Formula	Symmetry	Theory	Remark	Bulk modulus [GPa]	lab value
AlGaS$_{2}$Te	#78	GGA-PBEsol	-	28	-
zinc tantalum oxide (ZnTa$_{2}$O$_{6}$)	#5	GGA-PBEsol	-	109	-
vanadium manganese germanide (VMn$_{2}$Ge$_{3}$)	#65	r²SCAN	-	89	-
Ba$_{2}$B$_{2}$O$_{5}$	#2	r²SCAN	-	51	-
YZnAlGe2	P3m1	r²SCAN	-	79	-
Hf-Zr-Au compound HfZrAu$_{2}$	#99	r²SCAN	-	145	-
Y-Ag-In compound Y$_{6}$AgIn$_{5}$	#65	r²SCAN	-	64	-
ZnO2	Pa-3	WC	doubtful: the pseudopotential, basis or grid may have caused an error	176	ZnO2 (Pa-3): bulk modulus = 174 GPa (nanostructure, compression to 36 GPa at room temperature)
B6O	Cmcm	r²SCAN	-	236	B6O (R-3m): bulk modulus = 243 GPa (polycrystal, 99% dense, pulse-echo ultrasound)
calcium lanthanum yttrium antimonide (CaLa$_{2}$YSb$_{4}$)	#10	r²SCAN+rVV10	-	54	-
Nd2Pt2O7	Fd-3m	r²SCAN	-	202	-
Sc-Zr-Cu compound Sc$_{3}$ZrCu$_{2}$	#123	r²SCAN	-	83	-